{"compound": "Lu2IrCo", "space_group": "P4/mmm", "method": "DFT (PBEsol)", "net magnetic moment μ [μB/atom]": 0.1}
{"compound": "Tl2Pt3SnS6", "space_group": "P-3m1", "method": "r2SCAN shifted to the HSE06 gap", "long-wavelength refractive index": 3.02, "ε∞": 9.12, "refractive index at 589 nm": 3.65, "static electronic birefringence": 0.088, "optical anisotropy Δn (589 nm)": 0.297, "threshold energy for direct absorption of 1 per micrometer [eV]": 2.13}
{"compound": "GaNbO4", "space_group": "C2/m", "system": "[100] axis strained uniaxially by +0.75%", "method": "r2SCAN meta-GGA", "elastic strain energy [meV atom⁻¹]": 0.462, "longitudinal stress in uniaxial tension (+) or compression (−) [GPa]": 1.404}
{"compound": "CaAuO2", "space_group": "C2/m", "method": "HSE06, on the structure from r2SCAN", "HSE06 electronic dielectric constant": 5.95}
{"compound": "4H-SiC(0001)/Gd interface", "method": "r2SCAN meta-GGA", "specific interface energy γi [J/m2]": 0.63}
{"compound": "RbNa4Cu3F12", "space_group": "Im-3", "method": "r2SCAN meta-GGA", "ΔEf [eV/atom]": -2.4}
{"compound": "Cu2AlBSe4", "space_group": "I-4", "method": "r2SCAN meta-GGA", "elastic shear modulus [GPa]": 40.1, "modulus of elasticity in tension [GPa]": 104, "Poisson's ratio": 0.29, "ρ [g/cm3]": 5.20, "inverse volume compressibility [GPa]": 83.0, "universal anisotropy index (5G_V/GR + KV/KR − 6)": 0.60}
{"compound": "ScZr3Al2", "space_group": "Pnma", "method": "r2SCAN meta-GGA", "minimum Zr–Al interatomic distance [Å]": 2.92, "minimum Sc–Al interatomic distance [Å]": 3.00}
{"compound": "C2N2S2Se", "space_group": "Pnma", "system": "at a pressure of 1 GPa", "method": "GW (G₀W₀@HSE06)", "calculated energy band gap [eV]": 4.4}
{"compound": "Hg4MgSe2Te3", "space_group": "R3m", "method": "MACE-MPA-0 (machine-learned potential)", "bulk modulus [GPa]": 36}
{"compound": "(01-15) ScAl7O12 surface", "space_group": "R3c", "method": "r2SCAN meta-GGA", "surface energy per unit area [J/m2]": 1.9}
{"compound": "Cu2CdGeTe2Se2", "space_group": "C2", "system": "F-for-Se substitution (F(Se))", "method": "r2SCAN+rVV10 with HSE06 band edges", "E(+1/-1) - E_VBM [eV]": 0.37, "E_CBM - E(+1/-1) [eV]": 0.41}
{"compound": "BaMgO2", "space_group": "P3_121", "system": "free holes", "method": "HSE06 with spin–orbit coupling", "remark": "The holes are so heavy that they may hop rather than move in bands, which the calculation assumes", "Seebeck coefficient at 600 K and a carrier concentration of 1e+18 cm⁻³ [μV/K]": 832, "Seebeck coefficient at 600 K and a carrier concentration of 1e+19 cm⁻³ [μV/K]": 633, "Seebeck coefficient at 600 K and a carrier concentration of 1e+20 cm⁻³ [μV/K]": 435, "Seebeck coefficient at 600 K and a carrier concentration of 1e+21 cm⁻³ [μV/K]": 237}
{"compound": "Zr2ON2", "space_group": "C2/m", "method": "r2SCAN meta-GGA", "V/N [Å^3/atom]": 14}
{"compound": "Ag5ZnSb", "space_group": "P4/mmm", "method": "DFT-LDA", "density of electronic states g(E) within roughly 0.4 eV on either side of the Fermi level [states/eV per atom]": 0.350}
{"compound": "Rb2HgZn2Br6", "space_group": "P-1", "method": "r2SCAN+rVV10", "energy above the ground-state hull [meV atom⁻¹]": 55, "cohesive energy of the solid [eV/atom]": 2.59, "ρ [g/cm3]": 4.34, "formation energy with SOC [eV/atom]": -1.245}
{"compound": "CuS2", "space_group": "Pa-3", "method": "r2SCAN meta-GGA", "average Bader volume of Cu [Å³]": 11.0, "average Bader volume of S [Å³]": 18.7}
{"compound": "Er2CoGe2", "space_group": "C2/m", "method": "r2SCAN meta-GGA", "Co-site Vzz [×10²¹ V/m²]": 3.57, "ηQ(Co)": 0.70, "Co NQCC (absolute value) [MHz]": 36.3, "highest ν_NQR(Co) [MHz]": 7.37}
{"compound": "Ba2Au6GeSi", "space_group": "C2/m", "method": "r2SCAN meta-GGA", "Ba-site Vzz [×10²¹ V/m²]": -3.39, "ηQ(Ba)": 0.00, "Ba NQCC (absolute value) [MHz]": 19.3, "highest ν_NQR(Ba) [MHz]": 9.67}
{"compound": "Mn3O4F2", "space_group": "P2_1/c", "method": "HSE06 hybrid DFT", "largest sphere-integrated Mn moment magnitude [μ_B]": 3.52}
{"compound": "SrRuO3", "space_group": "Cm", "method": "r2SCAN meta-GGA", "band gap pressure coefficient [meV/GPa]": -8.9, "calculated band-gap deformation potential dE_g/d ln V [eV]": 1.09, "calculated direct band gap deformation potential ∂Eg,dir/∂ln V [eV]": -0.32, "volume dependence of the magnetic moment, ∂ln m/∂ln V": 1.18, "inverse volume compressibility [GPa]": 123, "measured": "SrRuO3 (orthorhombic perovskite, Pnma): bulk modulus 192 GPa (powder, 300 K, high-pressure XRD equation of state)"}
{"compound": "Co2SSe2", "space_group": "R-3m", "method": "HSE06 hybrid DFT", "calculated energy band gap [eV]": 0.0}
{"compound": "orthorhombic Ba2SiO4", "space_group": "Pnma", "system": "interstitial O (O(i)), defect formation energy minimized over growth conditions", "method": "r2SCAN with HSE06 band edges", "remark": "further charges may be stable", "defect formation energy ΔHD,q (q = +1, EF = EV) [eV]": 1.18, "defect formation energy ΔHD,q (q = 0, EF = EV) [eV]": 2.30, "defect formation energy ΔHD,q (q = -1, EF = EV) [eV]": 5.28, "defect formation energy ΔHD,q (q = -2, EF = EV) [eV]": 8.21}
{"compound": "bridgmanite (MgSiO3)", "method": "r2SCAN meta-GGA", "band gap pressure coefficient [meV/GPa]": 62.7, "calculated band-gap deformation potential dE_g/d ln V [eV]": -16.1, "calculated direct band gap deformation potential ∂Eg,dir/∂ln V [eV]": -17.2, "inverse volume compressibility [GPa]": 257, "measured": "bulk modulus 246.4 GPa (perovskite (GdFeO3 type), Hill average)"}